Computed values

1. orthorhombic Bi1 I1 O2 Sr1 in Cmcm: r2SCAN entropy of lattice vibrations at 50 K 28.0 J/(mol K), entropy of lattice vibrations at 100 K 67.5 J/(mol K), entropy of lattice vibrations at 200 K 126.5 J/(mol K), entropy of lattice vibrations at 298 K 168.5 J/(mol K), entropy of lattice vibrations at 600 K 250.0 J/(mol K), entropy of lattice vibrations at 1000 K 312.5 J/(mol K)
2. monoclinic Ag2 Po1 Se3 in C2/c: r2SCAN+rVV10 distance to the convex hull 0.0 meV atom⁻¹, atomisation energy per atom 2.93 eV/atom, Fermi-level density of states 0.14 per eV per atom, unrenormalised electronic heat capacity coefficient 1.98 mJ/(mol K²), volumetric mass density 7.89 g/cm³, formation energy with SOC -0.089 eV/atom
3. amorphous hafnium lanthanum silicon oxynitride (La/(Hf+La+Si) = 0.27, Si/(Hf+La+Si) = 0.17, N/(N+O) = 0.34): r2SCAN+rVV10 (remark: a learned potential made the glass) phonon entropy Sph (T = 300 K) 2.51 k_B per atom, ZPE 69.5 meV atom⁻¹
4. amorphous In₀.₅₄Sn₀.₂₅Zn₀.₂₁Ox: r2SCAN+rVV10 (remark: a learned potential made the glass) phonon entropy Sph (T = 300 K) 2.65 k_B per atom, ZPE 61.8 meV atom⁻¹
5. monoclinic Ni2 Rh1 Y1 in C2/m: PBEsol+DMFT Sommerfeld coefficient γ 28.296 mJ/(mol K²)
6. rhombohedral Ba3 Ir2 O9 in R3̄c: r2SCAN entropy of lattice vibrations at 50 K 42 J/(mol K), entropy of lattice vibrations at 100 K 116 J/(mol K), entropy of lattice vibrations at 200 K 248 J/(mol K), entropy of lattice vibrations at 298 K 350 J/(mol K), entropy of lattice vibrations at 600 K 566 J/(mol K), entropy of lattice vibrations at 1000 K 736 J/(mol K)
7. Ni2Se3 in P-31c: r2SCAN distance to the convex hull 34 meV atom⁻¹, atomisation energy per atom 3.70 eV/atom, Fermi-level density of states 0.43 per eV per atom, unrenormalised electronic heat capacity coefficient 5.05 mJ/(mol K²), volumetric mass density 6.69 g/cm³
8. tetragonal Al1 Ir2 Zr1 in I4/mmm: r2SCAN distance to the convex hull 10 meV atom⁻¹, atomisation energy per atom 6.89 eV/atom, Fermi-level density of states 0.20 per eV per atom, unrenormalised electronic heat capacity coefficient 1.88 mJ/(mol K²), volumetric mass density 13.22 g/cm³, formation energy with SOC -0.981 eV/atom
9. Y4BiS2 in Cmcm: r2SCAN+rVV10 distance to the convex hull 4 meV atom⁻¹, atomisation energy per atom 5.38 eV/atom, Fermi-level density of states 0.31 per eV per atom, unrenormalised electronic heat capacity coefficient 5.11 mJ/(mol K²), volumetric mass density 5.97 g/cm³, formation energy with SOC -1.649 eV/atom
10. hexagonal Ga3 Ge2 Ni1 Sc3 in P6̄2m: PBEsol+DMFT Sommerfeld coefficient γ 10.422 mJ/(mol K²)
11. orthorhombic Ce4 Pt3 Ru1 in Pmm2: r2SCAN distance to the convex hull 27 meV atom⁻¹, atomisation energy per atom 5.91 eV/atom, Fermi-level density of states 1.64 per eV per atom, unrenormalised electronic heat capacity coefficient 30.88 mJ/(mol K²), volumetric mass density 11.06 g/cm³, formation energy with SOC -0.979 eV/atom
12. tetragonal Co2 Ge1 Pd1 Si2 in P4/mmm, at 3 GPa: PBEsol+DMFT Sommerfeld coefficient γ 28.404 mJ/(mol K²)
13. cubic Mn2 Ni1 S4 in Fd3̄m: r2SCAN distance to the convex hull 3 meV atom⁻¹, atomisation energy per atom 4.10 eV/atom, Fermi-level density of states 0.36 per eV per atom, unrenormalised electronic heat capacity coefficient 5.88 mJ/(mol K²), volumetric mass density 4.18 g/cm³
14. tetragonal Au1 V1 in P4/mmm, +3% uniaxial strain along [001]: PBEsol+DMFT Sommerfeld coefficient γ 9.860 mJ/(mol K²)
15. orthorhombic Ga1 Hf1 O5 Sc1 in Pnma: PET-MAD, harmonic, on a structure that the potential relaxed and DFT didn't edge ratio ν_high/ν_low of the lowest-lying vibrational band gap predicted by an ML potential (1 for a gapless spectrum) 1, zero-point vibrational energy (ZPVE) from a machine-learning interatomic potential 70.7 meV atom⁻¹, S_vib (298 K, MLIP) 138.4 J/(mol K)
16. tetragonal Bi2 Pd4 Sb2 Zr3 in I4̄2m: r2SCAN Cv (T = 50 K) 99 J/(mol K), Cv (T = 100 K) 197 J/(mol K), Cv (T = 200 K) 251 J/(mol K), Cv (T = 298 K) 263 J/(mol K), Cv (T = 600 K) 272 J/(mol K), Cv (T = 1000 K) 274 J/(mol K)
17. HfZr2Au6 in C2/m: r2SCAN distance to the convex hull 47 meV atom⁻¹, atomisation energy per atom 4.83 eV/atom, Fermi-level density of states 0.46 per eV per atom, unrenormalised electronic heat capacity coefficient 9.81 mJ/(mol K²), volumetric mass density 15.1 g/cm³, formation energy with SOC -0.608 eV/atom
18. hexagonal Cu5 Ga1 in P6̄2m: r2SCAN distance to the convex hull 0.0 meV atom⁻¹, atomisation energy per atom 3.79 eV/atom, Fermi-level density of states 0.27 per eV per atom, unrenormalised electronic heat capacity coefficient 3.78 mJ/(mol K²), volumetric mass density 9.03 g/cm³
19. monoclinic Mg1 N6 Sc5 in C2/m: r2SCAN distance to the convex hull 83 meV atom⁻¹, atomisation energy per atom 6.08 eV/atom, Fermi-level density of states 0.26 per eV per atom, unrenormalised electronic heat capacity coefficient 7.4 mJ/(mol K²), volumetric mass density 4.09 g/cm³
20. rock-salt ZrC in Fm-3m: r2SCAN mean linear thermal expansivity at 300 K 5.664 ×10⁻⁶ K⁻¹, mode-averaged Grüneisen parameter at T = 300 K 1.631, Cp at 300 K 38.18 J/(mol K), 298.15 K entropy 33.80 J/(mol K) [expt.: linear thermal expansion coefficient 6.93 10⁻⁶/K (face-centred cubic), heat capacity 38 J/(mol K), standard entropy 33.3 J/(mol K) (298 K)]
21. LaFe2C2 in I4/mmm: r2SCAN distance to the convex hull 123 meV atom⁻¹, atomisation energy per atom 5.77 eV/atom, Fermi-level density of states 0.51 per eV per atom, unrenormalised electronic heat capacity coefficient 6.00 mJ/(mol K²), volumetric mass density 7.39 g/cm³
22. amorphous Zr₀.₈₃Ba₀.₁₇O₁.₈₃: r2SCAN+rVV10 (remark: a learned potential made the glass) phonon entropy Sph (T = 300 K) 2.53 k_B per atom, ZPE 63.9 meV atom⁻¹
23. orthorhombic Co1 Cu1 N2 Sr2 in Pmmm: r2SCAN distance to the convex hull 24 meV atom⁻¹, atomisation energy per atom 4.18 eV/atom, Fermi-level density of states 0.04 per eV per atom, unrenormalised electronic heat capacity coefficient 0.60 mJ/(mol K²), volumetric mass density 5.27 g/cm³
24. tetragonal Cd1 Co1 Pt4 in P4/mmm: PBEsol+DMFT Sommerfeld coefficient γ 86.04 mJ/(mol K²)